Pd2Si (space group P4/nmm) was studied in DFT-PBEsol, where its density of states within about 0.2 eV of the Fermi level equals 0.136 states/eV per atom, its shear modulus (Hill average) equals 59.56 GPa, its Young's modulus (Hill average) equals 161.8 GPa, its Drude plasma energy (mean over directions) equals 3.423 eV, its Drude plasma energy (in the basal plane) equals 3.522 eV and its Drude plasma energy (along c) equals 3.218 eV. In experiments on Pd2Si (P-62m), the plasma energy is 2.8 eV (Drude fit to optical constants).
WNbC2 (space group No. 25) (at the lattice parameters of WMoC2) was studied in DFT-PBEsol, where its density of states within about 0.2 eV of the Fermi level equals 0.574 states/eV per atom and its mean Fermi velocity equals 3.983 10⁵ m/s.
Within DFT-PBEsol, Cr7Ge (space group No. 200) (+2% isotropic strain within the (111) plane) is found to have a density of states within about 0.2 eV of the Fermi level of 0.943 states/eV per atom, an energy relative to the unstrained cell of 10.21 meV/atom and a mean in-plane stress, positive in tension of 7.035 GPa.
Within WC, HfMo2 (space group No. 227) is found to have a density of states within about 0.2 eV of the Fermi level of 0.518 states/eV per atom.
W8Hg (space group No. 139) was studied in DFT (LDA), where its density of states within about 0.2 eV of the Fermi level equals 0.745 states/eV per atom.
Within hybrid DFT (HSE06), Ba4Au (space group No. 221) is found to have a density of states within about 0.2 eV of the Fermi level of 0.670 states/eV per atom, a shear modulus (Hill average) of 7.95 GPa, a Young's modulus (Hill average) of 20.02 GPa, an elastic constant C11 of 25.21 GPa, an elastic constant C12 of 8.21 GPa and an elastic constant C44 of 7.60 GPa.
Within hybrid DFT (HSE06), the (001) surface of WCo8 (space group I4/mmm) (7.0 Å film) is found to have a density of states within about 0.2 eV of the Fermi level of 0.265 states/eV per atom, a spin polarisation near the Fermi level of 25.06 % and a largest spin moment on one atom of 2.144 μB.
Within DFT-PBEsol, ZrTa2C (space group No. 65) (+2% isotropic strain within the (001) plane) is found to have a density of states within about 0.2 eV of the Fermi level of 0.532 states/eV per atom, a mean Fermi velocity of 3.449 10⁵ m/s, an energy relative to the unstrained cell of 17.08 meV/atom and a mean in-plane stress, positive in tension of 8.212 GPa.
Within DFT (r2SCAN), HfTiVN3 (space group No. 44) is found to have a density of states within about 0.2 eV of the Fermi level of 0.513 states/eV per atom.
TiNbO4 (space group No. 119) (at the lattice parameters of TiVO4) was studied in DFT-PBEsol, where its density of states within about 0.2 eV of the Fermi level equals 0.649 states/eV per atom.
NbPt4 (space group I4/m) was studied in DFT-PBEsol, where its density of states within about 0.2 eV of the Fermi level equals 1.025 states/eV per atom, its shear modulus (Hill average) equals 105.5 GPa, its Young's modulus (Hill average) equals 281.1 GPa, its elastic constant C11 equals 401.4 GPa, its elastic constant C12 equals 205.7 GPa and its elastic constant C13 equals 228.8 GPa.
Within MS0, Hf2Ir2Co2ZnIn (space group No. 115) is found to have a density of states within about 0.2 eV of the Fermi level of 0.342 states/eV per atom, a spin polarisation near the Fermi level of 29.72 % and a largest spin moment on one atom of 1.286 μB.